compound; symmetry; case; lab value; theory; result
Ca4BiNTe; Cmcm; -; -; HSE06 with spin–orbit coupling; "intrinsic thermopower at 600 K -5 μV/K; intrinsic thermopower at 900 K -12 μV/K"
LiPaS4Zr; Imma; -; -; DFT (r2SCAN); "average Bader charge of Li 0.90 e; average Bader charge of Pa 2.20 e; average Bader charge of Zr 1.99 e; average Bader charge of S -1.27 e"
Na5Gd4Si4O16F; I-4; -; -; r2SCAN and HSE06; highest polar longitudinal optical phonon frequency 1036 cm-1
AgFePt6; P4/mmm; -; -; DFT (r2SCAN); mean interband ε″ (800–2500 nm) 64
copper gallium sulfide; F-43m; -; CuGaS2 (I-42d): bulk modulus = 96 GPa; SevenNet-0 (machine-learned potential); bulk modulus B 63 GPa
As4Ta5; I4/m; -; -; DFT (r2SCAN); "ρa(300 K) 70 μΩ·cm; ρ (I ∥ c) at room temperature 29 μΩ·cm"
Al2CrZn; I4/mmm; -; -; DFT (r2SCAN); "avg. Bader vol. (Cr) 14.8 Å^3; avg. Bader vol. (Zn) 16.0 Å^3; avg. Bader vol. (Al) 13.8 Å^3"
AgNO4Rb2; P21; -; -; DFT (r2SCAN); "ρ 3.95 g/cc; formation energy with respect to competing phases 63 meV/atom; cohesive energy (E_coh) 3.46 eV/atom"
sodium carbonate (001) surface; C2/m; terminated by half a layer of Na, with O beneath; -; DFT (r2SCAN); perpendicular relaxation of the outermost sodium atoms away from the slab's central plane -0.03 Å
Cs2BaSrF6; Fm-3m; -; -; DFT-PBEsol; "mean clamped-ion dielectric constant 2.271; long-wavelength refractive index n∞ averaged over polarisation directions 1.507; linear birefringence (e-ray index minus o-ray index) 0.000"
As4Ca3In2; Pnnm; temp. 300 K; -; r2SCAN+rVV10; "frequency at which the normalised accumulated lattice thermal conductivity for 100 nm crystallites reaches 50% 54 cm-1; frequency at which the normalised accumulated lattice thermal conductivity for 100 nm crystallites reaches 90% 174 cm-1"
CrGe3Ni12; P4/mmm; -; -; DFT (r2SCAN); V/N 11.0 Å^3/atom